Calculated properties

| Crystal | Symmetry | System | Theory | Result | measured |
|---|---|---|---|---|---|
| elemental antimony | - | (0001)-cut slab, ca. 15 Å thick, outermost antimony exchanged for arsenic | GGA-PBEsol | DOS within ~0.2 eV of E_F 0.162 states/eV per atom | - |
| B1 zirconium(III) nitride | - | biaxial ε_∥ = -0.75%, (001) plane | GGA-PBEsol | DOS within ~0.2 eV of E_F 0.320 states/eV per atom; average v_F 10.47 10⁵ m/s; Drude plasma energy ħω_p averaged over directions 8.979 eV; Drude plasma frequency for light polarized in the basal plane 9.011 eV; Drude plasma energy ħω_p along the c axis 8.914 eV; ⟨ρλ⟩ (orientational average) 6.572 10⁻¹⁶ Ω m² | ZrN (Fm-3m): plasma energy 7.66 eV (film, 295 K, Drude-Lorentz fit to published optical spectra), plasma energy 8.08 eV (film, Drude-Lorentz fit to a published dielectric function) |
| TiTaCN | P3m1 | lattice parameters set to ZrTaCN values | revPBE | DOS within ~0.2 eV of E_F 0.313 states/eV per atom; average v_F 3.553 10⁵ m/s | - |
| CuAl2-type AgIn2 | - | biaxial ε_∥ = +0.5%, (001) plane | GGA-PBEsol | DOS within ~0.2 eV of E_F 0.402 states/eV per atom; Drude plasma energy ħω_p averaged over directions 8.111 eV; Drude plasma frequency for light polarized in the basal plane 8.197 eV; Drude plasma energy ħω_p along the c axis 7.936 eV; ⟨ρλ⟩ (orientational average) 9.459 10⁻¹⁶ Ω m²; in-plane ρ_0 × λ (⊥ c) 9.421 10⁻¹⁶ Ω m² | - |